The first electron affinity is 0.49 eV for rubidium, 0.052 eV for strontium, 0.31 eV for yttrium and 0.43 eV for zirconium.